Q: What does DFT-r2SCAN give for triclinic Ga$_4$GeSi$_3$O$_{14}$ [P1] (no spin)?
A: The formation energy is -2.4 eV per atom.

Q: What does r²SCAN+U give for NiSeO2 [Pm]?
A: The electrons per atom (filled shells, Ni 3d) is 8.2, the band centre from the Fermi level (filled shells, Ni 3d) is -4.15 eV, the electrons per atom (filled shells, Se 4p) is 3.1, the band centre from the Fermi level (filled shells, Se 4p) is -4.93 eV, the electrons per atom (filled shells, O 2p) is 4.8 and the band centre from the Fermi level (filled shells, O 2p) is -4.53 eV.

Task: estimate the DFT-r2SCAN result for orthorhombic ZnPd$_5$Ti$_6$ [Cmmm].
Answer: mean Bader charge (Ti) 1.21 e, mean Bader charge (Pd) -1.32 e and mean Bader charge (Zn) -0.67 e

Task: estimate the DFT-r2SCAN result for rhombohedral Al$_2$HgLi$_8$ [R$\bar{3}$m].
Answer: states at Fermi level with spin-orbit coupling 0.37 per eV per atom

Task: estimate the DFT-r2SCAN result for monoclinic In$_5$Au$_2$Y$_4$ [P2/m].
Answer: elastic constant (C46) 2.7 GPa

Q: What does r²SCAN + SOC give for ilmenite-type MgNaCl$_3$?
A: The r2SCAN gap with the coupling is 6.18 eV.

Q: What does MACE-MPA-0 (machine-learned potential) give for Cs3TeO4Cl [P-43m]?
A: The lowest optical phonon at the zone centre (negative if imaginary) is 33.68 cm⁻¹.

Q: What does DFT-r2SCAN give for tetragonal RhRuEuGe$_2$ [I$\bar{4}$m2]?
A: The nearest neighbours (Rh–Ge) is 2.43 Å, the nearest neighbours (Ru–Ge) is 2.43 Å and the nearest neighbours (Eu–Ge) is 3.29 Å.

Task: estimate the r²SCAN with HSE06 band edges result for an oxygen atom occupying a phosphorus lattice site (OP) in monoclinic cobalt diphosphide [P2$_1$/c] (site 4e at 0.34 0.63 0.13, in the growth that favours it most).
Answer: formation energy with Fermi level in mid gap 1.87 eV

Q: What does DFT-r2SCAN give for the monoclinic Pt$_3$RhNb$_4$ (001) surface [C2/m] (outermost layer a half-occupied layer of Pt, subsurface Nb, Pt, Nb and Rh)?
A: The tensile surface stress averaged over directions is 1.8 N/m.

Q: What does DFT-r2SCAN give for monoclinic Sb$_3$O$_4$Cl [P2/c]?
A: The distance to the next valence band is 0.00 eV.

Q: What does DFT-r2SCAN give for tetragonal AlPd$_5$Zr [P4/mmm]?
A: The states at the Fermi level per eV per atom of its element (Zr 4d) is 0.29, the states at the Fermi level per eV per atom of its element (Pd 4d) is 0.049 and the states at the Fermi level per eV per atom of its element (Al 3p) is 0.15.

Task: estimate the DFT-r2SCAN result for tetragonal Au$_5$Ba$_2$Si$_2$ [P4/mmm].
Answer: unscreened plasma energy of free electrons 3.84 eV, least unscreened plasma energy over polarisations 2.57 eV, lowest plasmon 10.83 eV, plasmonic quality −ε1/ε2 at 633 nm 0.22 and sunlight absorbed by an opaque piece 50 %

Task: estimate the DFT (LDA) result for monoclinic NbTaI$_6$Br$_2$ [C2] (+1.5% uniaxial strain along [010]).
Answer: mean electron effective mass 1.64 electron masses

Task: estimate the r²SCAN with HSE06 band edges result for an oxygen interstitial ($\mathrm{O_{i}}$) in monoclinic BeNa$_2$SiO$_4$ [P2$_1$/c].
Answer: emission width at 300 K (hole capture at charge -1) 0.89 eV

Q: What does r²SCAN+rVV10 give for the monoclinic SnInI$_3$ (110) surface [C2/m] (4.3 Å film) (remark: doubtful: it includes the strain energy of another functional's geometry)?
A: The surface energy is 0.2 J/m².

Q: What does DFT-PBEsol give for keutschite (Cu$_2$AgAsS$_4$)?
A: The lowest optical phonon at the zone centre (negative if imaginary) is 37.06 cm⁻¹, the mean lattice thermal conductivity at 300 K is 1.657 W/(m K), the lattice thermal conductivity across the c axis at 300 K is 1.827 W/(m K) and the mean lattice thermal conductivity at 300 K with a single isotope of each element is 1.662 W/(m K).

Q: What does DFT-r2SCAN give for scheelite-type calcium molybdenum oxide (+1% biaxial strain in the (001) plane)?
A: The computed smallest direct gap is 3.812 eV.
When unstrained CaMoO4 (tetragonal scheelite, I41/a) is measured, the band gap is 4.5 eV (single crystal, optical absorption).

Task: estimate the r²SCAN+U result for monoclinic PuSr$_2$Cs$_3$O$_6$ [C2/m].
Answer: energy above hull 0.0 meV/atom and density 6.29 g/cm³

Task: estimate the EAM (force field) result for orthorhombic Ag$_4$Au$_3$ [Immm] (+1.5% uniaxial strain along [100]).
Answer: volume 17 Å³ per atom

Task: estimate the r²SCAN+rVV10 result for orthorhombic MgCaTe$_2$ [Pmmn].
Answer: volume 29 Å³ per atom

Q: What does r²SCAN+U+rVV10 give for MnH2I2 [C2/m]?
A: The other spins edge below the valence band top is 0.52 eV and the other spins edge above the conduction band bottom is 0.32 eV.

Task: estimate the DFT-r2SCAN result for MoRh2Pt [Amm2].
Answer: mean Bader basin volume (Mo) 12.4 Å³, mean Bader basin volume (Rh) 14.4 Å³ and mean Bader basin volume (Pt) 16.4 Å³

Task: estimate the r²SCAN+U result for trigonal BFN [P$\bar{3}$m1].
Answer: magnetisation 0.14 T

Task: estimate the PET-OMat-S+D3(BJ) (machine-learned potential) result for orthorhombic antimony(III) sulfide (+1.5% biaxial strain in the (001) plane).
Answer: lowest optical phonon at the zone centre (negative if imaginary) 22.35 cm⁻¹

Q: What does r²SCAN+rVV10 give for tetragonal Ga$_2$InSe$_4$ [P$\bar{4}$2m] (remark: elastically unstable)?
A: The elastic constant (C11) is 39.8 GPa, the elastic constant (C12) is 39.5 GPa, the elastic constant (C13) is 32.1 GPa, the elastic constant (C33) is 23.7 GPa, the elastic constant (C44) is -3.7 GPa and the elastic constant (C66) is 2.8 GPa.

Q: What does DFT-HSE06 give for Na2AuCoO4 [Cm] (+0.75% biaxial strain in the (100) plane)?
A: The longest distance from Na to its first shell of neighbours is 2.637 Å and the strain normal to the (100) plane is -0.097 %.

Task: estimate the r²SCAN+rVV10 result for triclinic PuK$_2$Cl$_6$ [P$\bar{1}$].
Answer: mean electron effective mass 29.00 electron masses

Q: What does DFT-r2SCAN give for monoclinic GaIr$_2$Ba$_3$ [P2$_1$/c]?
A: The states at Fermi level with spin-orbit coupling is 0.51 per eV per atom.

Q: What does HSEsol give for a (110) thin film of RhIrW$_2$ (about 8 Å thick, with Ni for the outermost Rh)?
A: The computed band gap is 0.0 eV.

Q: What does HSEsol give for MgTe2 [Pnnm]?
A: The formation energy is -0.7 eV per atom.

Q: What does DFT-r2SCAN give for cubic Zn$_6$CuNiBa$_2$ [Fm$\bar{3}$m]?
A: The density is 6.11 g/cm³.